Computed values

We ran r2SCAN on cubic Al4 Mo1 (Im-3m, cubic) and found that its density is 3.34 g/cm³, its energy above competing phases is 249 meV/atom and its cohesive energy is 4.05 eV/atom. Measurements on Al4 Mo1 (Cm) find a density of 4.287 g/cm³ (X-ray).

When trigonal B2 Cs1 F1 O3 (P3, trigonal) is calculated with HSE06, the energy of formation is -2.6 eV/atom.

We ran r²SCAN+rVV10 on K2CuNbSe4 (Fddd) and found that its energy of formation is -1.1 eV/atom.

When orthorhombic O2 Pb1 (Pnma, orthorhombic) is calculated with r2SCAN, the energy of formation is -0.9 eV/atom. Experiment gives O2 Pb1 (plattnerite, P42/mnm) a formation enthalpy of -66 kcal/mol.

We ran PBEsol on rhombohedral As2 B1 Ga1 (R3m, rhombohedral) ((0001)-plane biaxial strain: +0.8%) and found that its elastic constant C33 is 220.4 GPa, its elastic constant C44 is 58.51 GPa, its energy relative to the unstrained cell is 1.105 meV/atom, its mean in-plane stress, positive in tension is 1.573 GPa, its Poisson's ratio (Hill average) is 0.210 and its longitudinal speed of sound in a polycrystal is 5.725 km/s.

We ran HSE06@PBE on cubic AlP and found that its computed smallest direct gap is 4.165 eV. Experimentally, AlP (F-43m) has a smallest direct gap of 3.6 eV (cubic, 4.2 K, at Γ point).

We ran AM05 on tetragonal B3 N2 P1 (I-4m2, tetragonal) and found that its shear modulus (Hill average) is 254.1 GPa, its Young's modulus (Hill average) is 582.7 GPa, its elastic constant C11 is 615.2 GPa, its elastic constant C12 is 49.93 GPa and its elastic constant C13 is 144.0 GPa.

We ran GW (G0W0 from PBEsol) on stishovite (SiO₂) (external pressure of 4 GPa) and found that its computed band gap is 8.5 eV. Experiment gives SiO2 (P42/mnm) at ambient pressure an optical gap of 8.75 eV (single crystal, 290 K, optical absorption threshold).

When hexagonal C2 W1 Zr1(11-20) surface (P-6m2, hexagonal) (4.6 Å thick film) is calculated with WC, the work function is 3.2 eV.

We ran PBE on hexagonal Nb1 S2 Sn1 (P6₃/mmc, hexagonal) and found that its density is 5.34 g/cm³, its energy above competing phases is -5 meV/atom, its cohesive energy is 4.97 eV/atom and its states at Fermi level is 0.28 per eV per atom. As measured, it has a density of 5.51 g/cm³ (X-ray density, X-ray powder diffraction).

We ran PBEsol on hexagonal Al1 Cu1 (P-6m2, hexagonal) and found that its density is 5.668 g/cm³, its mean distance to the nearest neighbour is 2.564 Å, its lattice constant a is 2.761 Å, its lattice constant c is 4.017 Å and its mean distance from the Cu site to its 12 nearest neighbours is 2.663 Å. Measurements on Al1 Cu1 (body-centered orthorhombic) find a density of 5.13 g/cm³.

When MgTe (Fm-3m) is calculated with r²SCAN+rVV10, the volume is 26 Å³/atom. Experiment gives MgTe (P63mc) a volume of 32.42 Å³/atom (diffraction).

When tetragonal As2 H1 Na5 (P4mm, tetragonal) is calculated with r²SCAN with independent particles and r²SCAN's gap, where absorption reaches 1 per μm, the photon energy at which absorption reaches 1 per μm is 0.95 eV.

When monoclinic F5 I1 Pb2 Sn1 (Cm, monoclinic) is calculated with optB86b-vdW, the exfoliation energy is 25.4 meV/Å².

We ran PBE on orthorhombic Cu1 W1 (Cmmm, orthorhombic) (in the unit cell of WAg) and found that its density of states within about 0.2 eV of the Fermi level is 0.748 states/eV per atom and its mean Fermi velocity is 5.206 10⁵ m/s.

We ran PBE on the (010) surface of WMo (Cmmm) (9.0 Å film) and found that its surface energy is 3.1 J/m2.